First-principles data

InGaO$_3$ II; PBE+D3(BJ); atomic volume: 12.0 Å^3/atom [measured: volume 11.42 Å³/atom (diffraction)]